DFT results

compound  space group  case  experiment  method  remark  result
LuNi4Au  F-43m  (100) surface, ending in 2 Ni over Lu  -  DFT-r2SCAN  -  work function 4.4 eV
LaCoP  I41md  -  -  PBEsol+DMFT  -  long-time d-shell moment in the paramagnet (maximum over sites) 0.356 μB; largest equal-time local magnetic moment of any d shell 1.456 μB; quasiparticle mass enhancement factor m*/mb 1.464
La6Sb4O12Te3  Fd-3m  -  -  DFT-r2SCAN  -  per-atom electron population of the occupied La(5d) states 1.2; centroid of the occupied La 5d PDOS (E_VBM = 0) -4.87 eV; per-atom electron population of the occupied La(4f) states 0.2; centroid of the occupied La 4f PDOS (E_VBM = 0) -4.00 eV; per-atom electron population of the occupied Sb(5s) states 1.5; centroid of the occupied Sb 5s PDOS (E_VBM = 0) -8.17 eV
wurtzite-derived Zn2PN3  -  uniaxial [100] strain of -2%  unstrained Zn2PN3 (Cmc21): band gap = 3.7 eV (powder, diffuse reflectance)  DFT (LDA)  -  computed electronic band gap 3.2 eV
orthorhombic ZnSiAsP  I2_12_12_1  -  -  DFT-r2SCAN  -  per-axis rms displacement of Zn atoms from equilibrium at 0 K 0.046 Å; per-axis rms displacement of Si atoms from equilibrium at 0 K 0.047 Å; per-axis rms displacement of As atoms from equilibrium at 0 K 0.039 Å; per-axis rms displacement of P atoms from equilibrium at 0 K 0.047 Å
Pt0.746Co0.254  Fm-3m  random substitutional alloy  -  DFT-r2SCAN  -  mean nearest-neighbour Co–Co distance 2.69 Å; average first-neighbour Co–Pt interatomic distance 2.71 Å; mean nearest-neighbour Pt–Pt distance 2.76 Å
trigonal Nb2C  P-3m1  +1.2% shear deformation between [1-100] and [11-20]  unstrained NbC0.5 (alloy, orthorhombic): band gap = 0 eV (a metal, no gap)  r2SCAN+rVV10  -  computed electronic band gap 0.0 eV
monoclinic Zn2MnS3  Cc  -  -  DFT-r2SCAN  -  avg. Bader charge (Zn) 0.96 e; avg. Bader charge (Mn) 1.22 e; avg. Bader charge (S) -1.05 e
tetragonal LiPmSmZn  P4mm  neutral Sm-site vacancy (V_Sm), Sm-rich chemical potentials  -  DFT-r2SCAN  -  formation energy of the unrelaxed defect 1.99 eV
Ag4TeSe2  P1  -  -  DFT-r2SCAN  -  energy above the ground-state hull 38 meV per atom; atomization energy per atom 2.76 eV/atom; theoretical density 7.25 g/cm3; formation energy with SOC -0.072 eV/atom
a-Al2HfO5  -  Ga on the Al site (Ga_Al)  -  DFT-HSE06  this method failed its lab check; a learned potential made the glass  standard deviation of the (0/-1) charge transition level above the VBM across sites 0.29 eV; standard deviation of the (-1/-2) charge transition level above the VBM across sites 0.54 eV; standard deviation of the (0/-2) charge transition level above the VBM across sites 0.26 eV
Th2NAsO  P3m1  +0.5% biaxial strain in the (0001) plane  -  DFT-r2SCAN  without LO-TO splitting  highest-frequency Γ mode without LO–TO splitting 491 cm^-1
trigonal Lu2O2Te  P-3m1  (10-10) biaxial strain, ε = +1%  -  DFT-HSE06  -  computed electronic band gap 0.9 eV
monoclinic Ag2InAlSe2S2  C2  -  -  DFT-HSE06  -  formation energy per atom -0.7 eV/atom
monoclinic Al3GaGeO8  Cm  -  -  SevenNet-l3i5 (machine-learned potential)  -  incompressibility 163 GPa
cubic FePd6Bi  Fm-3m  -  -  r2SCAN + SOC  -  Pd orbital magnetic moment (spin quantization axis along [1 −1 0]) 0.013 μB